Calculated properties

compound & symmetry & case & theory & remark & computed largest E$_{g}$ near the Fermi energy [eV] & computed gap between the highest occupied and lowest unoccupied levels [eV] & lab value \\
\hline
selenium monosulfide & P1, no. 1 & substitutional antimony on the selenium site (site 1 of 3), 1 in 12 & MS0 & - & 0.730 & 0.321 & - \\
Pb$_{4}$CdTe$_{5}$ & C2/m, no. 12 & substitutional tin on the lead site (site 2 of 2), 1 in 12 & HSE06 & - & 0.710 & 0.710 & - \\
Al$_{7}$PAs$_{6}$ & Cm, no. 8 & substitutional silicon on the phosphorus site, 1 in 5 & r2SCAN+D4 & - & 1.649 & 0.000 & - \\
HgZn$_{2}$STe$_{2}$ & P3m1, no. 156 & neutral sulfur on the tellurium site (next to 3 Hg and 1 Zn), 24-atom cell & HSE06 & - & 0.655 & 0.655 & - \\
ordered Mg$_{0.5}$Cd$_{0.5}$Se$_{0.75}$Te$_{0.25}$ & Cm, no. 8 & - & HISS+SOC & - & 2.138 & 2.138 & - \\
In$_{2}$GaP$_{3}$ & P2$_{1}$, no. 4 & - & HSE06 & - & 1.752 & 1.752 & - \\
BaZrGeO$_{5}$ & C2/c, no. 15 & substitutional aluminum on the germanium site, 1 in 4 & r2SCAN+rVV10 & - & 3.557 & 0.726 & - \\
Na$_{2}$Cu$_{3}$Ge$_{4}$O$_{12}$ & P$\bar{1}$, no. 2 & - & HSE06 & not the ground state; doubtful: this method may have relaxed the cell to another structure than the given one & 3.713 & 3.713 & - \\
Rb$_{2}$Cu$_{2}$TiS$_{4}$ & P4$_{2}$/mcm, no. 132 & substitutional zirconium on the titanium site, 1 in 4 & HSE06 & - & 2.763 & 2.763 & undoped Rb2Cu2TiS4 (P42/mcm): band gap 2.19 eV (optical absorption) \\
thortveitite-type scandium pyrosilicate & - & substitutional indium on the silicon site, 1 in 8 & r2SCAN+D3(BJ) & - & 4.859 & 0.000 & - \\
Ga$_{3}$Al$_{3}$P$_{4}$As$_{2}$ & P3m1, no. 156 & - & HSE06 & - & 2.138 & 2.138 & - \\
Ba$_{3}$HfFe$_{2}$O$_{9}$ & P$\bar{3}$m1, no. 164 & - & r2SCANh & doubtful & 0.252 & 0.252 & - \\